When Cu2ZnGeS4 (I-4) is measured, a = 5.343, c = 10.511 Å (295 K, neutron powder Rietveld refinement). When Cu2ZnGeS4 (wurtz-stannite, Pmn21) is measured, the density is 4.346 g/cm³ (300 K, X-ray). We ran r2SCAN on kesterite Cu2ZnGeS4 (I-4) and found that its D$_{calc}$ is 4.406 g/cm3, its average nearest-neighbor distance is 2.274 Å, its lattice parameter a is 5.307 Å, its c-axis lattice parameter is 10.53 Å and its mean distance between the germanium site and the 4 closest atoms is 2.255 Å.
When valence-band holes in monoclinic BaTeO$_4$ (P2$_1$/c) is calculated with HSE06+SOC, the S (600 K, doping 1e+18 cm⁻³) is 767 uV/K, the S (600 K, doping 1e+19 cm⁻³) is 569 uV/K, the S (600 K, doping 1e+20 cm⁻³) is 373 uV/K and the S (600 K, doping 1e+21 cm⁻³) is 194 uV/K.
We ran r2SCAN+SOC on BiMoO4Cl (C2/m) and found that its r2SCAN band gap with spin-orbit coupling is 3.13 eV.
When monoclinic LaSnTe$_3$ (C2/m) is calculated with r2SCAN shifted to the HSE06 gap+SOC, the computed absorption edge offset above E$_g$ is 0.64 eV, the E$_{onset}$ (direct absorption, α = 10/μm) is 1.70 eV, the direct absorption coefficient at 589 nm is 27 per μm and the ideal PCE at 0.5 μm absorber thickness (direct transitions only) is 4.6 %.
We ran HSE06 on ZnAlMoO4 (Cmcm) and found that its computed direct band gap is 2.81 eV.
When rhombohedral Bi$_8$Se$_9$ (R-3m) is calculated with r2SCAN+rVV10, the Bader volume averaged over Bi sites is 27.1 Å^3 and the Bader volume averaged over Se sites is 32.2 Å^3.
We ran r2SCAN+U on monoclinic K$_3$Ti$_8$O$_{17}$ (Cm) and found that its spin splitting between the valence band edges is 3.01 eV and its energy separation between the spin-up and spin-down conduction band minima is 0.02 eV.
When LaY3Sb2Se2 (Pm) (-1.5% biaxial strain in the (100) plane, other dimensions held) is calculated with PBEsol, the lowest q = 0 optical phonon frequency ν$_{opt}$ (minus sign if imaginary) is 64.04 cm-1.
When CsZnUSe3 (Cmcm) is calculated with r2SCAN+rVV10, the shortest Zn–Se bond length is 2.43 Å, the shortest U–Se bond length is 2.94 Å and the shortest Cs–Se bond length is 3.62 Å.
We ran r2SCAN+rVV10 on a $\mathrm{Nb_{Ge}}$ center in triclinic Tl$_2$GeS$_3$ (P-1) (1 in every 6 substituted) and found that its lattice parameter a is 6.727 Å, its length of lattice vector b is 6.689 Å, its c-axis lattice parameter is 8.436 Å, its mean distance between the dopant and its 4 nearest neighbours is 2.324 Å and its ΔV/V (per-atom volumes) is 1.240 %.
We ran r2SCAN on the S 2p core level of monoclinic ZrS$_2$I$_2$ (C2/m) (reference: 2H-TaS2, in space group 194) and found that its core-electron binding energy (CEBE) measured from the VB top is 161.82 eV, its XPS chemical shift is 1.01 eV, its initial-state BE shift is 0.32 eV and its final-state contribution to the core-level shift is 0.69 eV.
We ran r2SCAN on Co2MoSi (P4/mmm) and found that its shortest Co–Si bond length is 2.32 Å and its shortest Co–Mo bond length is 2.66 Å.
We ran r2SCAN on vasilite (Pd$_{16}$S$_7$) and found that its pressure shift rate of the highest-frequency vibrational mode is 4.1 cm-1/GPa, its Grüneisen constant of the highest-frequency vibration is 1.52, its minimum Grüneisen coefficient of vibrational modes with wavenumbers of at least 50 cm-1 is -0.9 and its bulk modulus B is 144 GPa.
We ran r2SCAN on trigonal Cs$_3$NaAg$_2$F$_9$ (P-3m1) and found that its V$_{zz}$ at the Na nucleus is -0.53 ×10²¹ V/m², its electric field gradient asymmetry η at the sodium nucleus is 0.32, its absolute value of the nuclear quadrupole coupling constant of sodium is 1.33 MHz, its highest zero-field quadrupole resonance frequency of the Na nuclei is 0.675 MHz, its V$_{zz}$ at the Ag nucleus is -11.1 ×10²¹ V/m² and its electric field gradient asymmetry η at the silver nucleus is 0.07.
When monoclinic Mo$_9$O$_{25}$ (Pc) is calculated with r2SCAN+U, the electron effective mass for density of states calculations is 4.1 m₀, the effective density of states at the conduction band edge at 300 K is 2.1e+20 cm⁻³, the energy separation to the next conduction band of the same spin is 0.00 eV, the effective mass (holes) is 1.3 m₀, the effective hole mass for density of states calculations is 3.2 m₀ and the effective valence band density of states (300 K) is 1.5e+20 cm⁻³.
We ran r2SCAN on Ca2Pd4GaGe3 (P-4m2) and found that its Bader volume averaged over Ca sites is 13.9 Å^3, its Bader volume averaged over Pd sites is 21.6 Å^3, its Bader volume averaged over Ga sites is 16.3 Å^3 and its Bader volume averaged over Ge sites is 18.8 Å^3.
We ran r2SCAN on orthorhombic Y$_2$Pd$_4$Zn$_5$ (Fmmm) and found that its unscreened Drude plasma energy is 3.82 eV, its lowest principal unscreened plasma frequency is 3.10 eV, its energy of the lowest plasmon mode is 11.72 eV, its −ε$_1$/ε$_2$ at 633 nm is 0.52, its fraction of incident sunlight absorbed by an opaque specimen is 37 % and its luminous transmittance T$_{lum}$ for a 10 nm thin film is 36 %.
When valence-band holes in orthorhombic Li$_2$PtH$_2$ (Immm) is calculated with r2SCAN+SOC (remark: The undoped crystal's own electrons and holes change the coefficient by 10 μV/K or more up to 10²¹ per cm³ at 300 K, up to 10²¹ at 600 K and up to 10²¹ at 900 K, and the second set's often at heavier doping and lower temperature too. Those values hang on the overlap, and on giving electrons and holes the same relaxation time. r2SCAN can close a real gap. HSE06 gives these bands no gap), the S (900 K, doping 1e+18 cm⁻³) is 13 uV/K, the S (900 K, doping 1e+19 cm⁻³) is 13 uV/K, the S (900 K, doping 1e+20 cm⁻³) is 13 uV/K and the S (900 K, doping 1e+21 cm⁻³) is 8 uV/K.
When monoclinic BaTeF (C2/m) is calculated with r2SCAN+rVV10, the electron effective mass in a direction tilted 14 degrees from the perpendicular to the ab plane is 1.6 m₀, the electron effective mass along b is 3.2 m₀ and the electron effective mass in a direction tilted 14 degrees from the a axis is 4.4 m₀.
We ran r2SCAN with HSE06 band edges on a $\mathrm{S_{P}}$ center in monoclinic Ca$_5$P$_8$ (C2/m) (Wyckoff site 4i, x = 0.28, y = 0, z = 0.74) and found that its number of unpaired spins in charge state +1 is 0.00, its number of unpaired spins in charge state 0 is 1 and its number of unpaired spins in charge state -1 is 0.00.
We ran r2SCAN+U on cubic Sr$_3$LaFe$_4$O$_{12}$ (Im-3m) and found that its bulk modulus is 173 GPa.
We ran r2SCAN on Sc4CoNi2Cu (R-3m) and found that its volume scaling exponent of the magnetic moment is 2.41 and its bulk modulus B is 104 GPa.
When Rb2AsHCl6 (Cm) is calculated with r2SCAN+rVV10, the mean net atomic charge of Rb from Bader analysis is 0.88 e, the mean net atomic charge of As from Bader analysis is 1.37 e, the mean net atomic charge of H from Bader analysis is 0.42 e and the mean net atomic charge of Cl from Bader analysis is -0.59 e.
When triclinic La$_4$Be$_5$B$_{11}$O$_{27}$F (P1) is calculated with r2SCAN+rVV10, the bulk modulus is 173 GPa.
We ran HSE06 on orthorhombic RuNiCuAl$_3$ (Amm2) and found that its density of states N(E) averaged over approximately E$_F$ ± 0.2 eV is 0.371 states/eV per atom.
We ran HSE06 on a nearest-neighbor $\mathrm{Hf_{In}}$–$\mathrm{W_{In}}$ pair in c-In$_2$O$_3$ (remark: Hf_In–W_In(+4) may not be converged) and found that its (4+/3+) thermodynamic transition level above the valence band edge is 2.18 eV and its (4+/3+) thermodynamic transition level below the conduction band edge is 0.42 eV.
When L21 Ni$_2$HfGa is calculated with r2SCAN, the superconducting gap Δ is 0.77 meV, the relative spread of SC gap values is 46 %, the λ$_L$ is 62 nm, the superconducting coherence length is 55 nm, the γ (with electron-phonon mass enhancement) is 12 mJ/(K² mol of formula units) and the density of states at the Fermi level for both spins is 0.68 per eV per atom.
We ran r2SCAN+rVV10 on monoclinic HgGe$_2$Bi$_2$ (Pm) and found that its cell volume per atom is 28.9 A^3/atom.
We ran r2SCAN on tetragonal MgZrAs (P4/nmm) and found that its unscreened Drude plasma energy is 4.91 eV, its lowest principal unscreened plasma frequency is 4.04 eV, its energy of the lowest plasmon mode is 16.95 eV, its fraction of incident sunlight absorbed by an opaque specimen is 50 %, its luminous transmittance T$_{lum}$ for a 10 nm thin film is 31 % and its hyperbolic window width is 0.00 eV.
When cubic CdSe(110)/Ca$_3$BiN(110) is calculated with r2SCAN+rVV10, the separation work is 0.90 J/m² and the shortest interatomic distance across the interface is 2.18 Å.
When RuRh3 (P4/mmm) is calculated with r2SCAN, the cell volume per atom is 13.7 A^3/atom.
When triclinic NdCuW$_2$O$_8$ (P-1) is calculated with r2SCAN, the energy spacing of the two uppermost valence bands is 0.50 eV.